* NbPd5Zn4 intermetallic in P4/mmm, tetragonal: r2SCAN reflectance (450 nm) 52 %, reflectance (550 nm) 60 %, reflectance (633 nm) 65 %, reflectance (650 nm) 66 %
* Ba10N5ICl4 in R-3m, rhombohedral: r2SCAN+rVV10 energy above hull 1 meV/atom, cohesive energy 4.24 eV/atom, density 5.07 g/cm³, formation energy with spin-orbit coupling -1.591 eV/atom
* Tb5Ir4Ge10 (terbium iridium germanide) in P4/mbm, tetragonal: r2SCAN states at the Fermi level 0.34 per eV per atom
* SrMg9Ga2 in I41/amd: r2SCAN bulk modulus 40 GPa
* Pd3Bi2MnO8 (palladium bismuth manganese oxide) in P-1, triclinic, Cd substituting for Bi, 1/4 substitution: r2SCAN density of states within about 0.4 eV of the Fermi level 0.081 states/eV per atom, spin polarisation near the Fermi level 1.26 %, net spin moment of the cell 5.862 μB, largest spin moment on one atom 2.663 μB
* Eu2W3O12 (europium(III) tungstate) in C2/c, monoclinic: r2SCANh lattice constant a 7.662 Å, lattice constant b 11.397 Å, lattice constant c 11.458 Å, cell angle β 109.28 degrees
* TeOF2 in P2_1, monoclinic, F-on-O antisite defect, Wyckoff position 2a (0.2, 0.54, 0.94): HSE06 (remark: further charges may be stable) transition level above valence band (+1/-1) 3.64 eV, transition level below conduction band (+1/-1) 2.05 eV
* KZnMoF6 (potassium zinc molybdenum fluoride) in Imma, orthorhombic: r2SCAN+U distance to the next valence band of its spin 0.00 eV
* Ni3Cr10O18 (nickel chromium oxide) in P-3, trigonal: r2SCAN+U volume 9.7 Å³ per atom
* Sc5Re2C7 (scandium rhenium carbide) in Cmmm, orthorhombic: r2SCAN permittivity at 633 nm (ε1) 9.0, permittivity at 633 nm (ε2) 15
* LaCo2Sb2 (lanthanum cobalt antimonide) in I4/mmm, tetragonal: r2SCAN volume 20.6 Å³ per atom
* cubic BaSnO3 in Pm-3m, on the r2SCAN structure: evGW0 calculated band gap 3.18 eV; vs experiment: band gap = 2.95 eV (cubic perovskite, single crystal, optical transmission)
* monolayer GeSe on NbSe2: r2SCAN+rVV10 unrelaxed work of separation 0.388 J/m², spacing 3.18 Å, work function of the contact 5.76 eV, change of vacuum level on adding the sheet -0.624 eV
* orthorhombic silver indium selenide: r2SCAN+rVV10 bulk modulus 53 GPa; vs experiment: AgInSe2 (chalcopyrite, I-42d): bulk modulus = 42 GPa
* KAcTe4 (potassium actinium telluride) in P4/nbm, tetragonal: r2SCAN+rVV10 field gradient Vzz (K) -0.139 ×10²¹ V/m², field gradient's asymmetry (K) 0.00, quadrupole coupling size (K) 0.202 MHz, highest NQR line (K) 0.101 MHz, field gradient Vzz (Ac) 2.33 ×10²¹ V/m², field gradient's asymmetry (Ac) 0.00
* C-type yttrium oxide, H-vacancy pair (H_i–Va_O): HSE06 (remark: the atom fills the vacancy) net spin moment (charge +1) 0 μB
* SrCaSc4O8 in Amm2: r2SCAN electron effective mass 0.82 electron masses
* CdZn6S7 in R3m, I substituting for S (site 4 of 7), 1 in 21: r2SCAN-L (remark: doubtful: it includes the strain energy of another functional's geometry) substitution energy 2.63 eV
* Ga2SnO4 (gallium tin oxide) in Ama2, orthorhombic: r2SCAN shifted to the HSE06 gap onset of direct absorption at 1 per μm 4.22 eV, calculated onset above band gap 0.05 eV, onset of direct absorption at 10 per μm 4.35 eV, direct absorption at 589 nm 0.00 per μm, efficiency of an ideal solar cell 0.5 μm thick by direct absorption 0.0 %
* Nb5Se2S2 in C2/m, monoclinic: r2SCAN colour CIELAB (L*) 77, colour CIELAB (a*) 2, colour CIELAB (b*) 2, colour CIELAB (C*) 3
* rock-salt scandium nitride in Fm-3m, cubic, (110)-plane biaxial strain: -0.75%: OFR2 calculated band gap 0.00 eV; vs experiment: unstrained ScN (Fm-3m): band gap = 0.9 eV
* full-Heusler LiIrGa2(111): r2SCAN surface energy 0.92 J/m²
* CoNi intermetallic in P-6m2, hexagonal, (11-20) surface plane, 3.7-Å-thick slab: PBEsol+SOC magnetic moment 1.29 μB per atom
* AgMgGaTe3 (silver magnesium gallium telluride) in Cm, monoclinic: r2SCAN with spin–orbit coupling (remark: The undoped crystal's own electrons and holes change the coefficient by 10 μV/K or more up to 10¹⁸ per cm³ at 600 K and up to 10¹⁹ at 900 K, and the second set's often at heavier doping and lower temperature too. Those values, of which some even have their sign reversed, hang on the gap, and on giving electrons and holes the same relaxation time. r2SCAN usually makes a gap too narrow. HSE06 gives these bands a gap of 0.97 eV) undoped conductivity over relaxation time (300 K) 2.7e-05 ×10¹⁸ per Ω m s, undoped conductivity over relaxation time (600 K) 0.025 ×10¹⁸ per Ω m s, undoped conductivity over relaxation time (900 K) 0.30 ×10¹⁸ per Ω m s